Calculated properties

1. NaLi3SiO4 (space group I41/a), F on O's site, site 16f at 0.05 0.42 0.7: HSE06 (+/-) charge transition level above the VBM 5.20 eV, (+/-) charge transition level below the CBM 1.27 eV
2. scheelite-type BaMoO4 (space group I41/a, no. 88), geometry optimized with r2SCAN: TASK theoretical band gap Eg 4.98 eV; vs expt.: optical gap = 4.5 eV (scheelite, powder, ball-milled 5 h at 500 rpm, crystallite size 24 nm, UV-Vis absorption)
3. AgPt2Sn (space group Fm-3m, no. 225): r2SCAN wavelength at the reflectance minimum 460 nm, reflectivity at the dip 32 %
4. MnRu3Y2 (space group R-3m, no. 166): r2SCAN Im ε_inter at ħω = 3 eV 16, Im ε_inter at ħω = 5 eV 7.3
5. Co4GaLa4 (space group C2/m, no. 12): r2SCAN 5d-projected electron count per La site in the occupied bands 2.3, occupied La 5d band centre relative to EF -1.81 eV, 4f-projected electron count per La site in the occupied bands 0.2, occupied La 4f band centre relative to EF -1.32 eV, 3d-projected electron count per Co site in the occupied bands 7.8, occupied Co 3d band centre relative to EF -2.06 eV
6. C5H4Cl2Cu3N3 (space group P21/m): r2SCAN+rVV10 theoretical minimum vertical gap between the valence and conduction bands 0.90 eV
7. In3Ga3N3PAs2 (space group P1), at 4.5 GPa: r2SCAN longest N–X distance (X = first-shell neighbor) 2.352 Å, dilatation ΔV/V -4.451 %
8. B6Ni20Zn3 (space group Fm-3m, no. 225): r2SCAN volume 9.7 Å³/atom; vs expt.: volume = 10.14 Å³/atom (diffraction)
9. C3SiV4 (space group P63/mmc, no. 194): r2SCAN resistivity × MFP, worst axis 13.1 ×10⁻¹⁶ Ω m²
10. AgBaMgSn2 (space group I-4m2, no. 119): r2SCAN reflectance at a wavelength of 450 nm 45 %, reflectance at a wavelength of 550 nm 46 %, reflectance at a wavelength of 633 nm 45 %, reflectance at a wavelength of 650 nm 44 %
11. Al4RhRu2 (space group R-3m, no. 166): MACE-MPA-0 (machine-learned potential) incompressibility 162 GPa
12. CaCo2(P2O7)2 (space group P1): r2SCAN+U shifted to the HSE06 gap theoretical absorption threshold measured from the band-gap energy 0.00 eV, absorption threshold for vertical transitions at α = 10 μm⁻¹ 2.56 eV, direct absorption coefficient at 589 nm 0.00 per μm, limiting efficiency of a 0.5-micrometre-thick solar cell based on the direct absorption spectrum 12.3 %